r²SCAN+rVV10 run on monoclinic ReTl2I2Br4 (C2/m, monoclinic) finished: splitting between the top valence band and the next same-spin band = 0.00 eV
r2SCAN run on trigonal CdCe6Si2S14 (P3, trigonal) finished: net spin moment = 0.26 μB/atom
HSE06 run on BaYCuSe3 (Cmcm), Ba 3d5/2 core level finished: core-level-to-VBM binding energy difference = 775.57 eV
r²SCAN+rVV10 run on monoclinic AlBi2S4Cl (C2/m, monoclinic) finished: number of 3p electrons per chlorine atom in filled states = 5.5, occupied Cl 3p band center relative to the valence band maximum = -2.32 eV
HSE06 run on tetragonal Sc4SiSe3 (I4/mmm, tetragonal) finished: calculated electronic band gap = 0.00 eV
r2SCAN run on orthorhombic Cu5Ca4O10 (Cmme, orthorhombic) finished: V/N = 12.2 Å^3/atom
r2SCAN run on triclinic Cu5Pt4Rh (P-1, triclinic) finished: principal component of the electric field gradient at the rhodium site = 3.73 ×10²¹ V/m², Rh quadrupolar asymmetry parameter ηQ = 0.69
r2SCAN run on monoclinic IrHoF7 (P2_1, monoclinic) finished: nearest-neighbour Ir–F distance = 1.92 Å, nearest-neighbour Ho–F distance = 2.13 Å
r2SCAN run on tetragonal GaRhNi2 (P4/mmm, tetragonal) finished: principal component of the electric field gradient at the gallium site = 2.93 ×10²¹ V/m², Ga quadrupolar asymmetry parameter ηQ = 0.00, abs(CQ) for Ga = 12.1 MHz, highest-frequency Ga NQR line = 6.05 MHz
r²SCAN + spin-orbit coupling run on monoclinic Te2Br (Cm, monoclinic) finished: r2SCAN Eg w/ SOC = 0.64 eV; vs experiment: Te2Br (phase not stated): band gap 0.6 eV (single crystal, electrical conductivity vs temperature)
r2SCAN run on hexagonal MnHfB4 (P6/mmm, hexagonal) finished: imaginary part of the interband dielectric function at 0.5 eV = 56, imaginary part of the interband dielectric function at 0.75 eV = 41, imaginary part of the interband dielectric function at 1 eV = 33, imaginary part of the interband dielectric function at 1.25 eV = 31, imaginary part of the interband dielectric function at 1.5 eV = 25, imaginary part of the interband dielectric function at 2 eV = 21
r2SCAN run on CaRhIrSn2 (P4/nmm) finished: ΔEf = -0.59 eV per atom
PBEsol+SOC run on PuCl3 (P63/m), +4.5% biaxial strain in the (0001) plane finished: highest spin moment of any atom = 4.651 μ_B, maximum on-site orbital magnetic moment (absolute value) = 3.439 μ_B
HSE06 run on a-Al50N50, N self-interstitial (N_i) (remark: this method missed its lab check in oxides; a learned potential made the glass) finished: trap level σ over sites (vertical transition +1 → 0, energies from Ev) = 0.30 eV, trap level σ over sites (vertical transition 0 → -1, energies from Ev) = 0.35 eV, trap level σ over sites (vertical transition -3 → -2, energies from Ev) = 0.51 eV
r2SCAN run on fcc Ti finished: shear modulus μ = 34.4 GPa, Young modulus = 89.9 GPa, Poisson coefficient = 0.31, ρ = 4.55 g/cc, incompressibility K = 77.9 GPa, elastic anisotropy (universal index) = 4.4; vs experiment: Ti (P63/mmc): shear modulus 43.8 GPa (293 K, isotropic aggregate), Poisson's ratio 0.308 (298 K, ultrasonic sound velocities); Ti (hcp, P63/mmc): Young's modulus 116 GPa (293 K); Ti (phase not stated): density 4510 kg/m³ (100 K); Ti (α (hcp), P63/mmc): bulk modulus 107.3 GPa (298 K, derived from measured elastic constants)
r²SCAN+U run on perovskite KVF3 (Pm-3m) finished: bulk/shear modulus ratio = 2.01, longitudinal elastic wave velocity (vl) = 6.03 km s⁻¹, transverse sound velocity = 3.30 km s⁻¹, mean acoustic wave velocity = 3.68 km s⁻¹, Debye characteristic temperature = 453 K, amorphous limit of the lattice thermal conductivity = 1.2 W/mK
G0W0+BSE run on 1T-HfS2 (P-3m1, trigonal), +1.5% equibiaxial strain in (0001), other strain components zero finished: binding energy Eb of the lowest-energy direct exciton = 0.283 eV, excitation energy of the lowest-lying bright excitonic state = 2.781 eV, refractive index n at 589 nm with electron-hole interaction = 3.107; vs experiment: unstrained HfS2 (P-3m1): refractive index 2.49
r²SCAN+rVV10 run on CsRbSiTeS2 (C2/m) finished: bulk modulus K = 16 GPa
r2SCAN run on tetragonal HgPbK2F6 (P4mm, tetragonal) finished: number of 5d electrons per mercury atom in filled states = 9.9, occupied Hg 5d band center relative to the valence band maximum = -4.94 eV, number of 2p electrons per fluorine atom in filled states = 5.7, occupied F 2p band center relative to the valence band maximum = -3.31 eV
r2SCAN run on monoclinic GaTlF4 (C2/c, monoclinic) finished: average QTAIM atomic volume of Tl = 26.8 Å³, average QTAIM atomic volume of Ga = 6.5 Å³, average QTAIM atomic volume of F = 13.4 Å³
r2SCAN run on hexagonal SnGa4In (P6/mmm, hexagonal) finished: DOS(EF) (with SOC) = 0.40 per eV per atom
r2SCAN run on olivine-type Mn2SiSe4, at 300 kelvin finished: median phonon MFP for thermal transport = 23 nm, κ-weighted median phonon speed = 2.1 km s⁻¹, τ_median of heat-conducting phonons = 9.3 ps
r2SCAN run on cubic PdBaSi (P2_13, cubic) finished: dν/dP of the highest-wavenumber mode = 8.2 cm-1/GPa, Grüneisen parameter γi of the highest-wavenumber mode = 1.76, minimum of −∂ln ωi/∂ln V over modes with ωi ≥ 50 cm-1 = 0.76, B = 68 GPa
r2SCAN run on orthorhombic TaHfB4 (Immm, orthorhombic) finished: principal component of the electric field gradient at the hafnium site = 10.1 ×10²¹ V/m², Hf quadrupolar asymmetry parameter ηQ = 0.00, abs(CQ) for Hf = 827 MHz, highest-frequency Hf NQR line = 177 MHz, principal component of the electric field gradient at the tantalum site = 9.58 ×10²¹ V/m², Ta quadrupolar asymmetry parameter ηQ = 0.19